Calculated properties

1. LaCo2 in P6/mmm: r2SCAN + spin-orbit coupling orbital moments (spins along c, Co) 0.056 μB, orbital moments (spins along a, Co) 0.066 μB
2. InTi3Se6 in No. 164: r2SCAN+rVV10 band centre from the Fermi level (filled shells, Se 4p) -3.29 eV
3. PdIr2F9 in No. 150: r²SCAN density 6.73 g/cm³, energy above competing phases 46 meV/atom, cohesive energy 3.71 eV/atom
4. TiNi5 in Cmmm: SevenNet-l3i5 (machine-learned potential) energy of formation -0.34 eV/atom
5. Sr2NiPt3Al4 in No. 115: r²SCAN states at the Fermi level per eV per atom of its element (Sr 4d) 0.41, states at the Fermi level per eV per atom of its element (Ni 3d) 0.63, states at the Fermi level per eV per atom of its element (Pt 5d) 0.26, states at the Fermi level per eV per atom of its element (Al 3p) 0.47
6. TiSnO4 in No. 61: r²SCAN net moment 0.00 μB/atom
7. ordered In0.5Al0.25Ga0.25S in No. 1, in the In2AlGaSe4 lattice: LDA calculated smallest direct gap 1.316 eV
8. Mo3AlGe3Si2 in C2: Meep, on r2SCAN wire-grid extinction ratio at 365 nm 59.3 dB, wire-grid transmittance at 365 nm 58 %
9. PdGe in P4/nmm: r²SCAN resistivity from phonons at 300 K (in the basal plane) 14.25 μΩ cm, resistivity from phonons at 300 K (along c) 8.670 μΩ cm, electron-phonon coupling constant λ 0.285, electrons' mean free path at 300 K 14.97 nm; vs lab value: PdGe (Pnma): resistivity 30 μΩ cm (film, 295 K)
10. Lu2RuNi3 in R-3m, -2.4% biaxial strain in the (10-10) plane: PET-OMat-S (machine-learned potential) lowest optical phonon at the zone centre (negative if imaginary) 96.00 cm⁻¹
11. W6O15N in No. 6, wavelength: 555, thickness: 200: GGA-PBEsol contrast of the reflectance between polarisations at 555 nm 38 points
12. ordered TaGa0.5Al0.5 in No. 63: r²SCAN electrons per atom (filled shells, Al 3p) 2.3, band centre from the Fermi level (filled shells, Al 3p) -4.06 eV
13. Cu2PdSnSe4 in I-42m: r²SCAN electrons per atom (filled shells, Cu 3d) 9.7, band centre from the Fermi level (filled shells, Cu 3d) -2.47 eV, electrons per atom (filled shells, Pd 4d) 9.1, band centre from the Fermi level (filled shells, Pd 4d) -2.44 eV, electrons per atom (filled shells, Sn 5s) 1.4, band centre from the Fermi level (filled shells, Sn 5s) -7.86 eV
14. CrSnO4 in No. 14, (010) face, top layer O, then O and CrSn: r²SCAN tensile surface stress averaged over directions 1.7 N/m
15. As2SeTe2 in No. 166: r2SCAN+rVV10 energy of formation -0.05 eV/atom
16. nickel disilicide/SiGe (110) Schottky contact: r²SCAN interface energy 0.977 J/m²
17. Ti2PtNiGe2 in No. 160: SCAN+rVV10 energy of formation -0.99 eV/atom
18. TaZn2Sb in I-4m2: MACE-MPA-0 (machine-learned potential) (remark: without LO-TO splitting) top optical phonon 185 cm-1
19. La3NiAl3Sn2 in No. 189: r²SCAN wavelength (dip in reflectance) 530 nm, reflectance (dip in reflectance) 49 %
20. ordered CuGa0.5Al0.5S2 in No. 82, [110] axis strained uniaxially by +1.5%: r²SCAN calculated band gap 1.69 eV
21. RhN2 in Pnnm, +1.6% uniaxial strain along [010], other dimensions held: r²SCAN density of states within about 0.2 eV of the Fermi level 0.522 states/eV per atom, uniaxial stress, positive in tension 9.522 GPa
22. MoSTe in No. 8, [010] axis strained uniaxially by -1.5%: rVV10 calculated smallest direct gap 1.136 eV
23. SrGaGeH in No. 156: r²SCAN (remark: signs depend on the cell's orientation) electrons' part of the Pockels coefficient (r33) -3.51 pm/V, electrons' part of the Pockels coefficient (r13) -0.68 pm/V, electrons' part of the Pockels coefficient (r51) -1.03 pm/V, electrons' part of the Pockels coefficient (r22) -0.73 pm/V
24. Ba2AgSbO6 in No. 87, free carriers (electrons): r2SCAN + spin-orbit coupling (remark: The undoped crystal's own electrons and holes change the coefficient by 10 μV/K or more up to 10¹⁸ per cm³ at 600 K and up to 10¹⁹ at 900 K, and the second set's often at heavier doping and lower temperature too. Those values hang on the gap, and on giving electrons and holes the same relaxation time. r2SCAN usually makes a gap too narrow. HSE06 gives these bands a gap of 1.86 eV) highest power factor over relaxation time (300 K) 34 ×10¹⁰ W/(m K² s), highest power factor over relaxation time (600 K) 45 ×10¹⁰ W/(m K² s), highest power factor over relaxation time (900 K) 48 ×10¹⁰ W/(m K² s)